DFT results

Mo3CrV4 (Fmmm, #69) by SevenNet-0 (machine-learned potential) (remark: doubtful: it relaxed to a cell whose proportions differ from the given one's by over 8%) → E_f -0.04 eV/atom
CoMoTiNb (P4mm, #99) by PET-OMat-S (machine-learned potential) → E_f -0.15 eV/atom
BaAuZn2Si (I4mm) by PBEsol → E_f -0.43 eV/atom
AlLa5Te4 (I4/m, #87) by r²SCAN+rVV10 → E_f -1.55 eV/atom
CdPb4S4Se (R3m, #160) by PBEsol → E_f -0.54 eV/atom
CsBiGeS4 (P21/c) by r2SCAN → E_f -0.78 eV/atom
AlPtMoTi (Pmmm, #47) by HSE06 (remark: doubtful: it includes the strain energy of another functional's geometry) → E_f -0.72 eV/atom
Nb2GaC (R-3m) by RPA@r²SCAN → E_f -0.53 eV/atom
CdHg2F6 (P42/mnm, #136) by r2SCAN → E_f -1.85 eV/atom
SnAg2Ba2 (C2/c, #15) by PET-MAD-S 1.6 (machine-learned potential) → E_f -0.51 eV/atom
AlV4W (F-43m, #216) by rMS-RPBEl (remark: doubtful: it includes the strain energy of another functional's geometry) → E_f 0.03 eV/atom
ZrMn2S6 (P-3m1) by LDA (remark: doubtful: it includes the strain energy of another functional's geometry) → E_f -0.88 eV/atom
W2Ta (P-3c1, #165) by r2SCAN → E_f 0.07 eV/atom
InCu3Mg2 (P63/mmc, #194) by r2SCAN → E_f -0.13 eV/atom
Bi2O2Se (C2/c, #15) by r²SCAN+rVV10 → E_f -0.99 eV/atom; vs measured: Bi2O2Se (I4/mmm): formation enthalpy = -437.7 kJ/mol (298 K, temperature dependence of measured decomposition pressure)
EuK4Si3O9 (Ama2, #40) by r2SCAN → E_f -2.75 eV/atom